We ran r²SCAN on Na6Pd2As (P-62m) and found that its fraction of incident solar radiation absorbed by a flat surface is 45 %, its plasmonic quality factor −ε_1/ε_2 at 633 nm is 0.13, its optical reflectivity at a wavelength of 633 nm is 61 %, its visible light transmission (VLT) at 10 nm film thickness is 41 %, its ΔR between polarizations at 633 nm is 25 points and its median-to-maximum ratio of the plasma frequencies along the three principal axes is 0.37. We ran PBE activation and segregation energies in a Korhonen-type stress, solute and void model on Cu with 0.09% Zr, 200 nm grains and Σ5(310) boundaries and found that its log10 lifetime (h) is 6.40. We ran r2SCAN+rVV10 on sodium magnesium mercury phosphide (Na₂MgHgP) (P4/nmm, #129) and found that its formation energy is -0.46 eV per atom. When alpha-GaF₃ (same cell size and shape as AlF₃) is calculated with PBEsol, the ⟨d_NN⟩ is 1.889 Å and the average Ga-site bond length (6 nearest neighbors) is 1.889 Å. When zinc-blende AlP (F4̄3m, #216) ((001) biaxial strain, ε = +1%) is calculated with r²SCAN, the E(ε) − E(0) is 1.746 meV per atom and the mean biaxial stress (tension positive) is 1.354 GPa. We ran PET-OMAD-S (machine-learned potential) on silver hafnium nitride (AgHf₂N₃) (R3̄m, #166) and found that its formation energy is -1.31 eV per atom. We ran PET-OMat-S+D3(BJ) (machine-learned potential) on a 2D form of Sn₃S₂Se₄ (Cm, #8) (layer count 1) and found that its cleaving energy is 0.34 J m-2. We ran LDA on CdZnSe2 (R3m) and found that its calculated direct band gap is 0.353 eV. As measured, CdZnSe2 (alloy, F-43m) has a band gap of 2.1 eV (experimental value quoted from Adachi's 2009 compilation). When calcium gallium germanide (CaGaGe) (P6₃/mmc, #194) is calculated with r²SCAN, the average volume per atom is 22.1 A^3/atom. As measured, it has a volume of 22.31 Å³/atom (diffraction). We ran PBE on the (100) surface of yttrium aluminum germanide (YAlGe) (Cmcm, #63) (4.1 Å slab) and found that its DOS within ~0.2 eV of E_F is 0.425 states/eV per atom. When L12 Ni₃Ge is calculated with PBEsol (remark: without LO-TO splitting), the highest phonon wavenumber at q = 0 (without LO–TO splitting) is 297 cm-1. When lithium molybdenum oxide (LiMoO₂) (F4̄3m, #216) is calculated with HSEsol, the calculated bandgap energy is 2.89 eV. When KLuZnPo3 (Cmcm) is calculated with HSE06, the calculated direct band gap is 1.50 eV. We ran optB88-vdW on cobalt palladium nickel germanide (CoPd₂NiGe₄) (Pm, #6) and found that its calculated bandgap energy is 0.00 eV. We ran r2SCAN+rVV10 on SrSeO3 (P21/m) and found that its formation energy is -2.11 eV per atom. Experimentally, SrSeO3 (phase not stated) has a formation enthalpy of -2.1803 eV/atom (298.15 K, reaction calorimetry). We ran r²SCAN on dmitryivanovite (Al₂CaO₄) and found that its high-frequency dielectric constant is 2.82, its lowest optical phonon frequency is 75 cm-1, its highest Γ-point phonon frequency including LO–TO splitting is 934 cm-1 and its 1/ε_∞ − 1/ε_0 is 0.249.